Calculated properties

## Li2ThP2 (P-3m1)
r2SCAN+rVV10 results
average volume per atom: 20.6 Å^3/atom

## SeO2 (Ama2)
r2SCAN+rVV10 results
average volume per atom: 13.9 Å^3/atom
experimental value: SeO2 (P42/mbc): volume = 14.65 Å³/atom (173 K, diffraction)

## KNaCaSiO4 (I-4, #82)
DFT (r2SCAN) results
average volume per atom: 14.5 Å^3/atom

## rock-salt AgCl
PBE+D3(BJ) results
average volume per atom: 21.1 Å^3/atom
experimental value: volume = 21.33 Å³/atom (diffraction)

## FeOF (P213, #198)
r2SCAN+U results
average volume per atom: 10.2 Å^3/atom

## cubic Laves phase LaAl2 (Fd-3m, #227)
DFT (r2SCAN) results
average volume per atom: 22.4 Å^3/atom

## Ba4Ti3SnO12 (P63mc)
r2SCAN+rVV10 results
average volume per atom: 13.3 Å^3/atom

## Al2SbAsO6 (R3, #146)
rev-vdW-DF2 results
average volume per atom: 13.4 Å^3/atom

## antifluorite Na2Te, under an applied pressure of 6 GPa
DFT (PBEsol) results
average volume per atom: 26.2 Å^3/atom
experimental value: Na2Te (Fm-3m) at ambient pressure: volume = 32.42 Å³/atom (diffraction)

## Ge, under an applied pressure of 1 GPa
DFT-LDA results
average volume per atom: 22.5 Å^3/atom
experimental value: Ge (Fd-3m) at ambient pressure: volume = 22.64 Å³/atom (298 K, diffraction)

## TiCd (P4/nmm, #129), +2% biaxial strain parallel to (001)
DFT (PBEsol) results
average volume per atom: 18.5 Å^3/atom
experimental value: unstrained TiCd (P4/nmm): volume = 18.88 Å³/atom (diffraction)

## ordered Na0.25Li1.75Se (P-43m, #215)
DFT (PBEsol) results
average volume per atom: 18.7 Å^3/atom

## Cs2ScF5 (P4/mmm, #123)
DFT (r2SCAN) results
average volume per atom: 23.0 Å^3/atom

## H2OI3Cl (P21)
PBE+D3 results
average volume per atom: 26.8 Å^3/atom

## B2 RuAl (Pm-3m), -0.75% biaxial strain in the (111) plane
PET-OMat-S (machine-learned potential) results
average volume per atom: 13.4 Å^3/atom
experimental value: unstrained RuAl (Pm-3m): volume = 13.39 Å³/atom (diffraction)

## cubic RuTe2
MS2 results
average volume per atom: 21.7 Å^3/atom
experimental value: volume = 21.75 Å³/atom (diffraction)

## RbPt2Br5 (C2/c, #15)
r2SCAN+rVV10 results
average volume per atom: 29.4 Å^3/atom

## TiWMoNi (F-43m)
DFT (PBE) results
average volume per atom: 14.8 Å^3/atom

## LiSr2NI2 (P-3m1, #164)
DFT (r2SCAN) results
average volume per atom: 26.8 Å^3/atom

## SbSCl (Pm)
r2SCAN+D4 results
average volume per atom: 28.5 Å^3/atom

## Li3As (P63/mmc)
DFT (PBEsol) results
average volume per atom: 15.7 Å^3/atom
experimental value: volume = 16.27 Å³/atom (diffraction)

## Mg2FeH6 (Fm-3m, #225)
DFT (PBE) results
average volume per atom: 7.3 Å^3/atom
experimental value: volume = 7.38 Å³/atom (diffraction)

## full-Heusler TiNi2Sn, under an applied pressure of 6 GPa
DFT-LDA results
average volume per atom: 12.9 Å^3/atom
experimental value: TiNi2Sn (Fm-3m) at ambient pressure: volume = 14.11 Å³/atom (diffraction)

## Gd3SiSe2 (Immm, #71)
r2SCAN+rVV10 results
average volume per atom: 24.9 Å^3/atom